Crystal & Symmetry & Case & Theory & Remark & Result & measured \\
\hline
Ti$_3$VSe$_6$ & R$\bar{3}$ & - & r2SCAN & - & μ_0M_s 0.058 T; P(E$_F$) -82 % & - \\
Cmcm FeAl6(100) on I-42d AgInS2(101) & - & - & r2SCAN+rVV10 with HSE06 band edges & this method failed a lab check: a barrier's change between two metals on one substrate & electron Schottky barrier 0.05 eV; hole Schottky barrier 1.40 eV & - \\
LaYCu$_2$O$_2$Se$_2$ & P4mm & - & r2SCAN & - & NLO coefficient d$_{powder}$ 4.42 pm/V; max. d$_{SHG}$ (all polarizations parallel) 5.23 pm/V; nonlinear optical Miller delta δ$_M$ 0.019 pm/V & - \\
(0 1 0)-oriented ordered In$_{0.5}$Al$_{0.5}$Se surface & Cc & film 4.3 angstroms in thickness & LDA & - & surface electron affinity (EA) 3.60 eV & - \\
SiO$_2$ & I$\bar{4}$2d & ε_[110] = +2%, uniaxial & r2SCAN+D3(BJ) & - & static relative permittivity 3.8 & unstrained SiO2 (phase not stated): static permittivity = 3.9 \\
Ag$_2$Zn$_3$ & Immm & - & r2SCAN & - & E$_{form}$ 0.00 eV per atom & - \\
zinc-blende BeTe & - & - & r2SCAN & - & C$_{11}$ 101 GPa; C$_{12}$ 38.3 GPa; C$_{44}$ 52.3 GPa & BeTe (F-43m): C11 = 89 GPa (film, Raman frequencies of folded acoustic phonons) \\
HfTiMnAu & P4mm & lattice parameters set to HfTiMnNi values & PET-OMat-S (machine-learned potential) & without LO-TO splitting & highest phonon wavenumber at q = 0 (without LO–TO splitting) 345 cm⁻¹ & - \\
Lu2Cu2In & P4/mbm & - & r2SCAN & - & average QTAIM charge of Lu 1.54 e; average QTAIM charge of Cu -1.18 e; average QTAIM charge of In -0.72 e & - \\
PdSb$_2$ & Pnnm & +2.4% [010] uniaxial strain, lateral dimensions fixed & HSE06 & - & frequency of the lowest Γ-point optical mode (negative values denote imaginary frequencies) 69.65 cm⁻¹ & - \\
I41md TaP(101) on F-43m BeTe(100), fit 2 & - & - & r2SCAN+rVV10 with HSE06 band edges & this method failed a lab check: a barrier's change between two metals on one substrate & electron Schottky barrier 1.58 eV; hole Schottky barrier 0.802 eV & - \\
CaCuSi & I4$_1$md & - & r2SCAN & - & Fermi-level density of states 0.34 per eV per atom & - \\
Bi2O(SeO4)2 & P-1 & - & r2SCAN & - & energy above hull (E$_{hull}$) 0.0 meV atom⁻¹; cohesive energy per atom 3.69 eV per atom; volumetric mass density 6.18 g cm⁻³; SOC-corrected formation energy -0.906 eV per atom & - \\
Sr$_2$CuO$_2$Br & R$\bar{3}$m & - & PET-OMAD-S (machine-learned potential) & - & V/N 21.7 Å^3/atom & volume = 22.21 Å³/atom (diffraction) \\
MgHf2Mo & P4/mmm & - & r2SCAN & - & C$_{11}$ 198 GPa; C$_{12}$ 75.5 GPa; C$_{13}$ 65.3 GPa; C$_{33}$ 93.0 GPa; C$_{44}$ 42.7 GPa; C$_{66}$ 54.7 GPa & - \\
IrGe4 & Ccce & - & r2SCAN & - & C$_{11}$ 255 GPa; C$_{12}$ 71.4 GPa; C$_{13}$ 40.1 GPa; C$_{22}$ 156 GPa; C$_{23}$ 64.7 GPa; C$_{33}$ 233 GPa & - \\